Compound & Space group & Case & Theory & Remark & Result & experimental value \\
\hline
HfCuSn & F-43m & on the lattice of HfIrSn & optB88-vdW & - & density of states within about 0.2 eV of the Fermi level 0.583 states/eV per atom; mean Fermi velocity 5.064 10⁵ m/s & - \\
HfV2C & Cmmm & keeping the HfTi2C lattice & DFT (r2SCAN) & doubtful: the cells may be in different spin or electronic states, so their differences needn't come from the stated change & density of states within about 0.2 eV of the Fermi level 0.761 states/eV per atom; mean Fermi velocity 2.601 10⁵ m/s; Drude plasma energy (mean over directions) 3.359 eV; resistivity times mean free path, ρλ (mean over directions) 14.62 10⁻¹⁶ Ω m² & - \\
B19 TiAu & - & (100) biaxial strain, ε = -3% & DFT (r2SCAN) & - & density of states within about 0.2 eV of the Fermi level 0.718 states/eV per atom; mean Fermi velocity 3.728 10⁵ m/s; spin polarisation near the Fermi level 23.64 %; largest spin moment on one atom 0.935 μB; energy relative to the unstrained cell 29.70 meV/atom; mean in-plane stress, positive in tension -10.14 GPa & unstrained TiAu (orthorhombic Pmma): ordered moment 0.15 μB (for Ti, neutron diffraction) \\
Ta5W & P4/mmm & (101) facet, 12.4 Å slab & DFT (r2SCAN) & - & density of states within about 0.2 eV of the Fermi level 1.044 states/eV per atom & - \\
YAuAgAl & F-43m & - & DFT (PBEsol) & - & density of states within about 0.2 eV of the Fermi level 0.383 states/eV per atom; mean Fermi velocity 6.886 10⁵ m/s; shear modulus (Hill average) 13.26 GPa; Young's modulus (Hill average) 38.18 GPa; elastic constant C11 126.4 GPa; elastic constant C12 95.05 GPa & - \\
Sc2AgSn & Fm-3m & - & DFT (PBEsol) & - & density of states within about 0.2 eV of the Fermi level 1.095 states/eV per atom; mean Fermi velocity 1.893 10⁵ m/s; shear modulus (Hill average) 29.38 GPa; Young's modulus (Hill average) 79.24 GPa; elastic constant C11 101.3 GPa; elastic constant C12 80.20 GPa & - \\
GdRuSi & P4/nmm & (100) facet, 10.4 Å slab & DFT (LDA) & - & density of states within about 0.2 eV of the Fermi level 0.946 states/eV per atom; spin polarisation near the Fermi level -11.09 %; largest spin moment on one atom 6.957 μB & - \\
WRh3 & P63/mmc & (10-11) facet, 9.6 Å slab & DFT (PBEsol) & - & density of states within about 0.2 eV of the Fermi level 0.998 states/eV per atom & - \\
D022 TaNi3 & I4/mmm & - & hybrid DFT (HSE06) & - & density of states within about 0.2 eV of the Fermi level 0.262 states/eV per atom; mean Fermi velocity 6.304 10⁵ m/s & - \\
B8 aluminium phosphide & - & - & hybrid DFT (HSE06) & - & density of states within about 0.2 eV of the Fermi level 0.103 states/eV per atom & - \\
AgPtIn3 & P2/m & - & DFT (PBEsol) & - & density of states within about 0.2 eV of the Fermi level 0.255 states/eV per atom & - \\
corundum-type titanium sesquioxide & - & - & SCAN+rVV10 & - & density of states within about 0.2 eV of the Fermi level 0.449 states/eV per atom & - \\
TiTaIrRu5 & Pmm2 & - & hybrid DFT (HSE06) & - & density of states within about 0.2 eV of the Fermi level 0.840 states/eV per atom & - \\
CuAlSe2 (copper aluminium diselenide) & R3m & - & r2SCAN+D3(BJ)-ATM & - & density of states within about 0.2 eV of the Fermi level 0.056 states/eV per atom; energy relative to the I-42d structure 99.26 meV/atom & - \\
hexagonal close-packed titanium & - & - & WC & - & density of states within about 0.2 eV of the Fermi level 1.124 states/eV per atom; mean Fermi velocity 2.717 10⁵ m/s; Drude plasma energy (mean over directions) 3.940 eV; Drude plasma energy (in the basal plane) 3.913 eV; Drude plasma energy (along c) 3.992 eV; resistivity times mean free path, ρλ (mean over directions) 11.48 10⁻¹⁶ Ω m² & plasma energy 2.52 eV (Drude fit by eye to infrared optical constants) \\
MgY2Rh & P4/mmm & - & OFR2 & - & density of states within about 0.2 eV of the Fermi level 0.796 states/eV per atom & - \\
Ta2C (tantalum hemicarbide) & P-31m & - & hybrid DFT (HSE06) & - & density of states within about 0.2 eV of the Fermi level 0.257 states/eV per atom & - \\
ZrSnS2Te2 & P-3m1 & - & r2SCAN+D3(BJ) & - & density of states within about 0.2 eV of the Fermi level 0.186 states/eV per atom & - \\
FeMn2Ni & P2/m & keeping the FePd2Ni lattice & DFT (PBEsol) & doubtful & density of states within about 0.2 eV of the Fermi level 1.769 states/eV per atom; spin polarisation near the Fermi level -2.83 % & - \\
Rh2AgGa2 & P4/mbm & (100) facet, 3.5 Å slab & hybrid DFT (HSE06) & - & density of states within about 0.2 eV of the Fermi level 0.302 states/eV per atom & - \\
Si2Ge3C & Cm & - & r2SCAN+SOC & - & density of states within about 0.2 eV of the Fermi level 0.060 states/eV per atom & - \\
CoCu8 & I4/mmm & - & hybrid DFT (HSE06) & - & density of states within about 0.2 eV of the Fermi level 0.258 states/eV per atom; spin polarisation near the Fermi level -7.43 %; largest spin moment on one atom 2.001 μB & - \\
YPdAu4 & F-43m & - & DFT (r2SCAN) & - & density of states within about 0.2 eV of the Fermi level 0.531 states/eV per atom & - \\
BaCoGa6 & P4/mmm & - & optB88-vdW & - & density of states within about 0.2 eV of the Fermi level 0.453 states/eV per atom & - \\